Simulation summary

Calculations on a neutral P vacancy in B-type AlP₃O₉ (4e (0.42, 0.61, 0.21), P-rich environment) with r2SCAN yield a formation energy without structural relaxation of 15.96 eV. With r2SCAN, we obtain for SrFePdAl5 (Imm2) a nearest-neighbour bond length d(Fe–Al) of 2.32 Å, a nearest-neighbour bond length d(Pd–Al) of 2.41 Å and a nearest-neighbour bond length d(Sr–Fe) of 3.31 Å. Calculations on orthorhombic Sr₂CuAuAl₄ (No. 38) with r2SCAN yield a Sr 4d contribution to N(EF) in states per eV per Sr atom of 0.50, a Cu 3d contribution to N(EF) in states per eV per Cu atom of 0.081, an Au 5d contribution to N(EF) in states per eV per Au atom of 0.074 and an Al 3p contribution to N(EF) in states per eV per Al atom of 0.39. With r²SCAN+rVV10 and r²SCAN, we obtain for monoclinic InSbS (No. 8) (remark: signs depend on the cell's orientation) an e11 component of the piezoelectric stress tensor of -0.19 C/m², an e12 component of the piezoelectric stress tensor of 0.07 C/m², an e13 component of the piezoelectric stress tensor of 0.04 C/m², an e15 component of the piezoelectric stress tensor of -0.18 C/m², an e24 component of the piezoelectric stress tensor of -0.60 C/m² and an e26 component of the piezoelectric stress tensor of -0.15 C/m². Measurements on unstrained Li2Ga (Cmcm) find a volume of 15.83 Å³/atom (diffraction). Calculations on orthorhombic Li₂Ga (No. 63) (+2% strain applied along the [010] axis) with r2SCAN yield a volume per atom of 15.4 Å³ per atom. Calculations on a neutral native Mg interstitial in tetragonal MgLa₅Sc₂ (No. 107) (32-site supercell, all Δμ = 0 relative to the elemental phases) with PBEsol yield a defect formation enthalpy ΔHf of 1.32 eV. With r²SCAN+rVV10, we obtain for trigonal CrSeBr (No. 156) a Cr 3d orbital occupancy per atom of 4.7, an occupied Cr 3d band center relative to the valence band maximum of -1.93 eV, a Se 4p orbital occupancy per atom of 4.5, an occupied Se 4p band center relative to the valence band maximum of -2.19 eV, a Br 4p orbital occupancy per atom of 5.4 and an occupied Br 4p band center relative to the valence band maximum of -3.61 eV. With r2SCAN, we obtain for Mg2Al3CrS8 (R-3m) an Al 3p orbital occupancy per atom of 1.7, a Cr 3d orbital occupancy per atom of 4.6, an occupied Cr 3d band center relative to the valence band maximum of -1.50 eV, a S 3p orbital occupancy per atom of 4.9 and an occupied S 3p band center relative to the valence band maximum of -2.20 eV. Calculations on a Br atom occupying a S lattice site in monoclinic Zn₄(P₂S₆)₃ (No. 12) (8j site at (0.08, 0.35, 0.34)) with r²SCAN+rVV10 with HSE06 band edges yield a (+/0) defect level above the top of the valence band of 1.45 eV, a (+/0) defect level below the bottom of the conduction band of 1.31 eV, a (0/-) defect level above the top of the valence band of 1.73 eV and a (0/-) defect level below the bottom of the conduction band of 1.04 eV. Calculations on monoclinic CsScPuBr₆ (No. 5) with r²SCAN+rVV10 yield an E_f of -1.93 eV per atom. When CoCl2·2H2O (C2/m) is measured, the saturation moment per atom is 0.3333 μB (in a saturating field, 4 K, magnetization). Calculations on monoclinic CoCl₂·2H₂O (No. 12) with r²SCAN+U+rVV10 yield a magnetic moment of 0.00 μB per atom. With r2SCAN, we obtain for orthorhombic CdHg₂Se₂Te (No. 36) a volume per atom of 31.3 Å³ per atom.